Table 2. First ionization energy of some elements
Element	IE (eV)
yttrium	6.22
zirconium	6.63
niobium	6.76
molybdenum	7.09
technetium	7.12
ruthenium	7.36
rhodium	7.46
palladium	8.34
silver	7.58
cadmium	8.99